| Compound | Symmetry | System | Functional | Remark | Result | expt. |
|---|---|---|---|---|---|---|
| Ag2BiAlS4 | Pmn21 | - | DFT-r2SCAN | - | elastic stiffness constant C44 6.3 GPa; elastic stiffness constant C55 13.8 GPa; elastic stiffness constant C66 13.2 GPa | - |
| Zr3TeO8 | Pca21, orthorhombic | - | DFT-r2SCAN | - | magnetic moment per atom 0.0 μB per atom | - |
| Ta4ZnSiC2 | P-6m2 | - | DFT-r2SCAN | - | enthalpy of formation -0.5 eV/atom | - |
| Cs2NaSmCl6 | Fm-3m, cubic | - | r2SCAN+rVV10 | - | frequency of the uppermost Cl NQR line 2.38 MHz | - |
| Ba2WO3F4 | Cc, monoclinic | - | DFT-r2SCAN | - | αe 9.27; hole Fröhlich coupling constant 18.4; effective LO phonon energy ħω_LO 47 meV | - |
| MgTiZn | P4/nmm, tetragonal | lattice fixed to that of MgHfZn | DFT-PBEsol | - | density of states within about 0.2 eV of the Fermi energy 0.723 states/eV per atom; direction-averaged Drude plasma frequency 3.617 eV; intraband plasma energy for polarisation parallel to the basal plane 4.079 eV; ħω_p,c 2.444 eV; direction-averaged ρλ 15.20 10⁻¹⁶ Ω m²; basal-plane ρλ 12.11 10⁻¹⁶ Ω m² | - |
| CaCu3Fe2Sb2O12 | Pn-3, cubic | - | r2SCAN+U shifted to the HSE06 gap | - | static refractive index n(0) 2.17; clamped-ion dielectric permittivity ε(∞) 4.73; refractive index n (λ = 589 nm) 2.27; Abbe number 14; direct optical absorption onset E_onset at 1 μm⁻¹ 3.32 eV; calculated absorption onset energy minus bandgap 0.12 eV | - |
| Sr4Sn4O11 | P1 | electrons | HSE06 with spin–orbit coupling | - | maximum power factor divided by relaxation time at 300 K with a Seebeck coefficient magnitude of at least 100 μV/K 12 ×10¹⁰ W/(m K² s) | - |
| Ce2Zn6Ge3 | P-62m, hexagonal | - | DFT-r2SCAN | - | volume 19 Å³ per atom | volume = 19.10 Å³/atom (diffraction) |
| GaAlO3 | Pna21 | - | DFT-r2SCAN | - | calculated minimum vertical gap between the valence and conduction bands 4.23 eV | GaAlO3 (alloy, R-3c): band gap = 6.45 eV (film, XPS energy-loss onset) |
| half-Heusler YNiSb | - | - | DFT-r2SCAN | - | upper limit of the phonon spectrum 211 cm⁻¹; zone-center wavenumber νLO of the highest longitudinal mode 210 cm⁻¹; mean phonon frequency 151 cm⁻¹; Debye temperature from the mean lattice vibrational frequency 289 K; maximum phonon gap width Δω_max 7 cm⁻¹; vibrational energy at 0 K 28.0 meV/atom | - |
| BaMg3Ga2 | C2/m, monoclinic | - | DFT-r2SCAN | - | B0 39 GPa | - |
| gamma-FeO(OH) | Cmc21, orthorhombic | 300 K | r2SCAN+U+rVV10 | - | lattice thermal conductivity 19 W m-1 K-1; κL (isotopically pure) 19 W m-1 K-1; lattice contribution to the thermal conductivity with 100 nm grains 11 W m-1 K-1; lattice heat diffusivity 6.8 mm²/s; volumetric specific heat at constant volume 2.77 MJ/(m³ K); heat-capacity-weighted anharmonic linewidth-to-frequency ratio in percent 1.8 | FeO(OH) (goethite, Pnma): thermal conductivity = 2.91 W/(m K) (polycrystal, 298 K) |
| MgNi2P2 | I4/mmm, tetragonal | - | DFT-r2SCAN | - | position of the reflectivity dip 560 nm; reflectance R(λ_dip) 38 % | - |
| CaCuN | P42/mmc, tetragonal | (103) surface | DFT-r2SCAN | may be polar | E_surf 1.4 J/m^2 | - |
| RbTaTe3 | P63/mmc | - | r2SCAN+rVV10 | - | mean Bader charge on rubidium atoms 0.82 e; mean Bader charge on tantalum atoms 1.42 e; mean Bader charge on tellurium atoms -0.75 e | - |